r²SCAN gives TiRuO4 (I41md, no. 109) a maximum magnetic moment on an individual atom of 0.96 μB, a net magnetization of 0.00 T and an energy gain of the FM state over the most stable alternative spin configuration of -128 meV per magnetic atom.

HSEsol predicts that ZrV2O6 (Cm, no. 8) (remark: the magnetic order is undecided) has a maximum magnetic moment on an individual atom of 0.75 μB, a net magnetization of 0.24 T and an energy gain of the FM state over the most stable alternative spin configuration of 1 meV per magnetic atom.

r²SCAN predicts that L21 Co2FeAl has a maximum magnetic moment on an individual atom of 2.93 μB, a net magnetization of 1.29 T, an absolute value of the spin polarization at E_F of 66 % and an energy gain of the FM state over the most stable alternative spin configuration of 176 meV per magnetic atom. Experimentally, it has a saturation magnetisation of 1.23 T (bulk). Experimentally, CoFe0.5Al0.5 (Pm-3m) has an ordered moment of 2.68 μB (film, 10 nm, for Fe, 300 K, XMCD sum rules).

r²SCAN predicts that YMn3Ni2 (P6/mmm) (remark: the magnetic order is undecided) has a maximum magnetic moment on an individual atom of 3.72 μB, a net magnetization of 0.41 T, an absolute value of the spin polarization at E_F of 5 % and an energy gain of the FM state over the most stable alternative spin configuration of -58 meV per magnetic atom.